Calculated properties

When Ba4Zr3O10 (I4/mmm, #139) is calculated with r²SCAN+rVV10, the largest longitudinal-mode acousto-optic figure of merit is 0.80 10⁻¹⁵ s³/kg, the Brillouin figure (n⁷p²/ρv)_max is 41.5 10⁻⁹ m² s/kg, the dn_avg/dP is 1.17 10⁻³ per GPa and the largest stress-optical coefficient is 2.96 per TPa. When Au2In2Mo9Se11 (C2/c, #15) (temperature: 300) is calculated with r2SCAN meta-GGA, the four-phonon contribution to the total scattering rate of heat-carrying phonons at 300 K (BTE, r2SCAN) is 23.8 % and the mean free path above which phonons carry half of the heat at 300 K (Boltzmann transport, r²SCAN) is 1.1 nm. We ran r²SCAN+rVV10 on ordered Ba0.5Sr0.5Bi2 (Pm, #6) and found that its Fermi-level DOS projected onto Ba 5d orbitals (per eV per Ba atom) is 0.092, its Fermi-level DOS projected onto Sr 4d orbitals (per eV per Sr atom) is 0.071, its Fermi-level DOS projected onto Bi 6s orbitals (per eV per Bi atom) is 0.015 and its Fermi-level DOS projected onto Bi 6p orbitals (per eV per Bi atom) is 0.19. We ran r2SCAN meta-GGA on BaAgSn3 (I4mm) (remark: metallic, and in good metals electrons carry most of the heat) and found that its ratio of bulk to shear moduli (K/G) is 2.53, its P-wave velocity V_P is 3.31 km s⁻¹, its transverse speed of sound is 1.68 km s⁻¹, its average acoustic velocity is 1.88 km s⁻¹, its θ_D is 183 K and its theoretical minimum κ_L is 0.39 W/m-K. We ran r²SCAN+U on Tl2Ni2O5 (P4/mmm) and found that its reflectivity at 450 nm is 19 %, its reflectivity at 550 nm is 19 %, its reflectivity at 633 nm is 31 % and its reflectivity at 650 nm is 31 %. We ran r²SCAN with spin–orbit coupling on LiBaSb (P63/mmc) (remark: The undoped crystal's own electrons and holes change the coefficient by 10 μV/K or more up to 10¹⁸ per cm³ at 900 K, and the second set's often at heavier doping and lower temperature too. Those values hang on the gap, and on giving electrons and holes the same relaxation time. r2SCAN usually makes a gap too narrow. HSE06 gives these bands a gap of 1.04 eV) and found that its intrinsic a-axis conductivity normalised by the relaxation time τ at 600 K is 0.0013 ×10¹⁸ per Ω m s, its intrinsic a-axis conductivity normalised by the relaxation time τ at 900 K is 0.043 ×10¹⁸ per Ω m s, its σ_cc/τ at zero doping and T = 600 K is 0.00099 ×10¹⁸ per Ω m s and its σ_cc/τ at zero doping and T = 900 K is 0.032 ×10¹⁸ per Ω m s. We ran r²SCAN+rVV10 on BiSb3Te6 (Cm) and found that its shear modulus is 19.5 GPa, its Young's modulus E is 48.3 GPa, its Poisson ratio (ν) is 0.24, its crystallographic density D_x is 6.66 g/cc, its B is 28.1 GPa and its universal elastic anisotropy (A_U) is 1.7. In the lab, BiSb3Te6 (alloy, R-3m) shows a shear modulus of 20 GPa (ultrasonic pulse-echo), a Poisson's ratio of 0.28 (ultrasonic pulse-echo) and a bulk modulus of 39 GPa (ultrasonic pulse-echo). In the lab, Bi0.5Sb1.5Te3 (alloy, R-3m) shows a Young's modulus of 54.5 GPa (initial sample before powdering, 4 mass% excess Te, ultrasonic). We ran r2SCAN meta-GGA on SrNiSi3 (I4mm, #107) and found that its pressure coefficient of the highest-frequency mode is 5.4 cm-1/GPa, its −d ln ω_max/d ln V is 1.46, its smallest Gruneisen parameter of phonon modes at 50 cm-1 and above is 1.0 and its bulk modulus is 97 GPa. When MnNi7 (Fm-3m, #225) (P = 16 GPa) is calculated with GGA-PBEsol, the magnetization M is 0.93 μ_B/atom. When Ce2NbReN6 (P2_1/c, #14) is calculated with r2SCAN meta-GGA, the avg. Bader charge (Ce) is 2.08 e, the avg. Bader charge (Nb) is 2.38 e, the avg. Bader charge (Re) is 2.27 e and the avg. Bader charge (N) is -1.47 e. We ran r²SCAN+rVV10 on C6H8F12N4Ta2 (P2_1/c, #14) and found that its avg. Bader charge (Ta) is 3.29 e, its avg. Bader charge (C) is 0.35 e, its avg. Bader charge (N) is -0.83 e, its avg. Bader charge (H) is 0.38 e and its avg. Bader charge (F) is -0.70 e. When Sc3CoPt2 (Cmmm, #65) is calculated with r2SCAN meta-GGA, the n(Sc 3d) per atom summed over filled states is 1.9, the occupied Sc 3d band centre relative to E_F is -2.61 eV, the n(Co 3d) per atom summed over filled states is 7.8, the occupied Co 3d band centre relative to E_F is -2.13 eV, the n(Pt 5d) per atom summed over filled states is 9.0 and the occupied Pt 5d band centre relative to E_F is -3.94 eV. We ran PBE0 on lanthanum yttrium oxide (P-6m2, #187) and found that its atomic volume is 20.5 Å3/atom. When an iron substitutional on manganese (FeMn) in Y2MnSe4 (I4_1/amd, #141) (site fraction 1/4) is calculated with r2SCAN meta-GGA, the total spin magnetic moment of the cell is 19 Bohr magnetons and the largest local magnetic moment (spin contribution) is 4.504 Bohr magnetons. When ZrMn2Si2 (I4/mmm) is calculated with r2SCAN meta-GGA, the nearest-neighbour spacing d(Si–Si) is 2.33 Å, the minimum Mn–Si interatomic distance is 2.36 Å and the minimum Zr–Si interatomic distance is 2.88 Å. We ran r2SCAN meta-GGA on Ba2Cu4Sn3Bi (P-4m2, #115) (in the Ba2Pd4Sn3Bi lattice) and found that its mean nearest-neighbor separation is 2.898 Å and its avg. 1NN shell distance (Cu site) is 2.756 Å. When Y3PtAl3 (C2/m, #12) is calculated with r2SCAN meta-GGA, the CIELAB lightness is 76, the a* is -1, the yellowness (b*) is 5 and the chroma in the CIE L*a*b* colour space is 5. When YMg14Ga (P-6m2, #187) is calculated with r2SCAN meta-GGA, the ΔH_f is -0.01 eV/atom. We ran r2SCAN meta-GGA on the (010) ScPtZn2 surface (Pmmn, #59) (terminated by a half-occupied layer of ScPt, with Zn beneath) and found that its electron work function is 3.68 eV. When Ta2Ni3B2 (Cmmm, #65) is calculated with r2SCAN meta-GGA, the magnitude of e²qQ/h at the B site is 0.114 MHz and the highest NQR transition frequency for B is 0.061 MHz. We ran r2SCAN meta-GGA on Mg3PdGa (Pmmn) and found that its hyperbolic bandwidth is 0.00 eV and its mean imaginary part of the interband dielectric function from 800 to 2500 nm is 27. We ran r2SCAN meta-GGA on WNiRh6 (C2/m) and found that its magnetization M is 0.09 μ_B/atom. We ran r2SCAN meta-GGA on Sc4BBr2Cl3 (C2/m, #12) and found that its Fermi-level density of states is 0.40 per eV per atom. We ran r2SCAN meta-GGA on Ti5Te4 (I4/m, #87) and found that its minimum Ti–Te interatomic distance is 2.83 Å. We ran GGA-PBEsol on a (010)-oriented slab of W4B3 (thickness ≈ 8 Å, Cr substituted for the outermost W) and found that its electronic density of states near the Fermi level (within about 0.2 eV) is 0.695 states/eV per atom, its spin polarization near E_F is 20.53 % and its largest local magnetic moment (spin contribution) is 1.566 Bohr magnetons. When Li2CdSnTe3Se (Cm, #8) is calculated with TASK, the theoretical E_g is 1.66 eV. When Li3RhO4 (C2/m, #12) is calculated with r2SCAN meta-GGA, the Néel temperature is 45 K, the magnetic ordering temperature in the mean-field approximation is 71 K, the Weiss temperature θ_W is 8.9 K, the energy width of the spin-wave spectrum is 34 meV, the spin-wave velocity along the fastest direction is 6.0 km s⁻¹ and the velocity of the slowest spin waves is 1.1 km s⁻¹. We ran r2SCAN meta-GGA on CaAuIn3 (I4mm, #107) and found that its real part of the dielectric function at 633 nm is -6.5 and its imaginary part of the dielectric function at 633 nm is 27. We ran PBEsol+DMFT on Ta3Mn (Pm-3n, #223) and found that its largest lasting magnetic moment of any d shell in the paramagnetic regime is 0.834 Bohr magnetons and its largest instantaneous d-shell magnetic moment is 2.255 Bohr magnetons. When p-type carriers in lanthanum vanadate (P4/nbm, #125) is calculated with r²SCAN with spin–orbit coupling, the thermoelectric power (TEP) at 300 K with doping of 1e+18 per cubic centimetre is 768 μV/K, the thermoelectric power (TEP) at 300 K with doping of 1e+19 per cubic centimetre is 570 μV/K, the thermoelectric power (TEP) at 300 K with doping of 1e+20 per cubic centimetre is 373 μV/K and the thermoelectric power (TEP) at 300 K with doping of 1e+21 per cubic centimetre is 185 μV/K. We ran r²SCAN shifted to the HSE06 gap on FrBe4As3 (P4/mmm, #123) and found that its long-wavelength refractive index is 2.88, its electronic dielectric constant is 8.30, its refractive index at 589 nm is 3.04, its Δn (long-wavelength limit) is 0.097, its birefringence (λ = 589 nm) is 0.035 and its photon energy hν at the 1 per micron onset of direct absorption is 1.35 eV. We ran r2SCAN meta-GGA on CaPd4Zn2Al (R-3m, #166) and found that its single-crystal elastic constant C11 is 180 GPa, its single-crystal elastic constant C12 is 101 GPa, its single-crystal elastic constant C13 is 58.7 GPa, its single-crystal elastic constant C33 is 63.7 GPa, its single-crystal elastic constant C44 is 24.0 GPa and its single-crystal elastic constant C14 is -21.3 GPa.